Computed values

Experiment gives UIr2Si2 (P4/nmm) a band gap of 0 eV (CaBe2Ge2 type, a metal, no gap). When UIr2Si2 [P4/nmm] is calculated with DFT (PBE), the computed energy band gap is 0.00 eV. We ran G0W0 with the Bethe-Salpeter equation (from r2SCAN) on YScH2Br4 [Pm] and found that its lowest direct exciton energy (G0W0+BSE) is 4.25 eV and its computed Eb of the optical-gap exciton is 0.61 eV. We ran PET-MAD-S 1.6+D3(BJ) (machine-learned potential) on a nanosheet of SbBiSeTe2 (parallel bilayer, Te-on-Se stacking) and found that its interlayer binding energy of the bilayer is 0.343 J/m². When Ti2AlN MAX phase is calculated with PW91, the electronic density of states near the Fermi level (within about 0.2 eV) is 0.476 states/eV per atom. When CsPbF3 [Cm] is calculated with DFT (PBEsol), the net spin moment is 0.00 μB/atom. When HfSiC2 [P3m1] (-2.4% [1-100] uniaxial strain) is calculated with DFT (PBEsol), the B0 is 177 GPa. When TaCo2Al [P4/mmm] is calculated with MACE-MPA-0 (machine-learned potential) (remark: doubtful: it relaxed to a cell whose proportions differ from the given one's by over 8%), the formation enthalpy is -0.40 eV per atom. When RbKNb2N4 [Pbca] is calculated with DFT (r2SCAN), the net spin moment is 0.00 μB/atom. In the lab, K2SiF6 (Fm-3m) shows an optical gap of 9.6 eV (powder, 7.3 K, exciton peak in synchrotron VUV luminescence excitation spectrum). When cubic K2SiF6 is calculated with PW91, the computed energy band gap is 7.76 eV. When TiSi2S4Cl3 [Imma] is calculated with r2SCAN+rVV10, the mass density is 2.25 g/cm^3 and the cohesive energy (E_coh) is 4.30 eV per atom. When CsFeO2 [I-42d] (transition: Néel) is calculated with r2SCAN+U fit to orders, mean field, the T_N^MF (total-energy mapping) is 1358 K. Measurements on Al4C3 (R-3m) find a formation enthalpy of -209 kJ/mol, or -0.309 eV/atom (298 K). When rhombohedral Al4C3 [R-3m] is calculated with PET-OMat-S+D3(BJ) (machine-learned potential), the formation enthalpy is -0.14 eV per atom.